First-principles data

formula; space group; case; theory; result; expt.
KNi4Te4; I4/mmm, no. 139; -; r2SCAN+rVV10; magnetic moment per atom 0.00 μB per atom; -
PdSiZr; F-43m, no. 216; -; PBEsol; formation enthalpy -0.82 eV atom⁻¹; -
B2 RuAl; Pm-3m; +1.6% biaxial strain in the (001) plane; PBEsol; room-temperature resistivity 7.2 μΩ-cm; unstrained RuAl (Pm-3m): resistivity = 14.3 μΩ cm (polycrystal, 300 K, van der Pauw)
AsClLuTl; R3m, no. 160; 2D sheet, 2 layers; SevenNet-0+D3(BJ) (machine-learned potential); energy of cleavage 0.30 J/m2; -
CoF4K; Cmc21, no. 36; -; r²SCAN; "density 3.36 g/cm³; signed distance to the hull of all other phases (positive above) 40 meV atom⁻¹; energy of cohesion 4.03 eV atom⁻¹"; -
GaInTe2; R-3m, no. 166; -; SCAN; "density of electronic states g(E) within roughly 0.2 eV on either side of the Fermi level 0.403 states/eV per atom; mean Fermi velocity ⟨v_F⟩ 9.656 10⁵ m/s"; -
Ca3PbS4; Pm-3m, no. 221; -; PET-OMAD-S (machine-learned potential); compression modulus 59 GPa; -
BN; F-43m, no. 216; -1% biaxial strain in the (001) plane; GLLB-SC; electron effective mass m* 0.39 m_e; -
Ba-I; -; -1.2% uniaxial strain along [111]; PET-MAD-S 1.6 (machine-learned potential); "strain energy 0.525 meV atom⁻¹; uniaxial stress (tension positive) -0.228 GPa"; -
PbSnS2; Pmc21; -; r2SCAN, averaged at 300 K; average hole effective mass 0.49 m_e; -
Sb5ScTh3; P63/mcm, no. 193; -; r2SCAN+rVV10; V/N 27.3 Å3/atom; -
CsKPa2Se6; Fm-3m, no. 225; -; r2SCAN+rVV10; calculated band gap 1.08 eV; -